copper(I) tetracyanoborate (P-43m) by DFT-r2SCAN → wavenumber ν̃ of the most intense IR line 2286 cm⁻¹, IIR of the strongest band 705 km/mol, ΣI_IR 1257 km/mol, highest polar LO phonon frequency 2291 cm⁻¹
YAcO3 (Pnma) by DFT-r2SCAN → average volume per atom 16.0 Å³ per atom
YbBe2Si2 (P4/nmm) by DFT-r2SCAN → absorptive part ε2 of the interband dielectric function averaged from 800 to 2500 nm 33
WMo2 (C2/m) by DFT-r2SCAN → electronic DOS at the Fermi energy 0.48 per eV per atom
Li5RhN4 (P4/m), spin-orbit: if heavy by anisotropic Eliashberg theory in r2SCAN → superconducting transition temperature from anisotropic Eliashberg theory in r2SCAN, including any correction for spin-orbit coupling 3.5 K
ScRh2PdB (P4/mmm) by DFT-r2SCAN → average volume per atom 13.9 Å³ per atom
stannite copper cadmium tin sulfide (I-42m), Cd on the Cu site (Cd_Cu), growth conditions most conducive to defect formation by r2SCAN with HSE06 band edges → formation energy (charge +1, Fermi level at VBM) -0.20 eV, formation energy (charge 0, Fermi level at VBM) 0.85 eV
CrTi2F9 (C2) by r2SCAN+U → saturation magnetization 0.066 T
Gd3NSe3 (Pnma) by DFT-r2SCAN → C11 99.3 GPa, C12 38.5 GPa, C13 39.1 GPa, C22 129 GPa, C23 41.4 GPa, C33 92.0 GPa
zinc-blende HgSe (F-43m), (210) surface by r2SCAN+rVV10 (remark: perhaps lowered by a distortion) → surface energy 0.34 J m⁻²
BaPdP2O7 (Pnma) by DFT-r2SCAN → energy above hull (E_hull) 0.0 meV atom⁻¹, cohesive energy of the solid 5.35 eV/atom, ρ_calc 4.32 g/cm³
Y5Os4Ge10 (P4/mbm) by DFT-r2SCAN → formation energy per atom -0.60 eV/atom
V6IrAl (Pm-3) by DFT-r2SCAN → imaginary dielectric function ε2 (interband only) at 0.5 eV 110, imaginary dielectric function ε2 (interband only) at 0.75 eV 63, imaginary dielectric function ε2 (interband only) at 1 eV 59, imaginary dielectric function ε2 (interband only) at 1.25 eV 58, imaginary dielectric function ε2 (interband only) at 1.5 eV 49, imaginary dielectric function ε2 (interband only) at 2 eV 30
AgHg2AlTe4 (I-42m), at 300 kelvin by r2SCAN+rVV10 → cubic-to-harmonic force ratio in percent at classical thermal displacements 25, 100 × τ_4ph⁻¹/τ_total⁻¹ for heat-carrying modes 40, percentage of lattice thermal conductivity from wave-like tunnelling 18
K2ZnPu3O12 (P-1) by r2SCAN+U → total spin magnetic moment with spin-orbit coupling 1.89 μB per formula unit
SrBiO3 (R-3) by DFT-r2SCAN → abs(CQ) for O 6.34 MHz, max. NQR freq. (O) 1.90 MHz
MoWCo6 (Cmmm) by DFT-r2SCAN (remark: doubtful) → compression modulus 267 GPa
Mn3Sn3Te2O16 (Cm) by r2SCAN+U → first-order pressure coefficient of the electronic gap -10.8 meV/GPa, calculated volumetric deformation potential of the energy gap 1.21 eV, calculated direct-gap volume deformation potential aV 1.05 eV, log-log slope of magnetic moment versus volume 0.15, bulk modulus −V(∂P/∂V) 111 GPa
Mn2InAl (P4/mmm) by DFT-r2SCAN (remark: doubtful: the cells may differ in a second way, such as a distortion that only some of them made, so their differences needn't come from the stated change) → net magnetic moment μ 1.71 μ_B/atom
yttrium oxyorthogermanate (P2_1/c), at 600 kelvin by DFT-r2SCAN → median mean free path of heat-carrying phonons 17 nm, median heat-carrier speed 3.2 km/s, median relaxation time of heat-carrying phonons 4.0 ps
fcc iridium by PBE+D3 → shear modulus (isotropic average) 240 GPa, tensile modulus (isotropic) 593 GPa, ν_iso 0.237, second-order elastic constant C11 629 GPa, second-order elastic constant C12 250 GPa, second-order elastic constant C13 250 GPa [experiment: shear modulus = 220.6 GPa, Young's modulus = 538 GPa (fcc), Poisson's ratio = 0.26 (fcc, 293 K), C11 = 580 GPa (single crystal, 300 K), C12 = 242 GPa (fcc, 298 K)]
Zr3NbAl2 (P-3m1) by DFT-r2SCAN → electronic DOS at the Fermi energy 0.71 per eV per atom
K2Li2SeTe (P4mm), -2.4% uniaxial strain parallel to [110] by DFT-r2SCAN → calculated lowest direct bandgap 2.975 eV
K3SmDy2S6 (C2/m) by r2SCAN+rVV10 → ΔE(VB1–VB2) 0.00 eV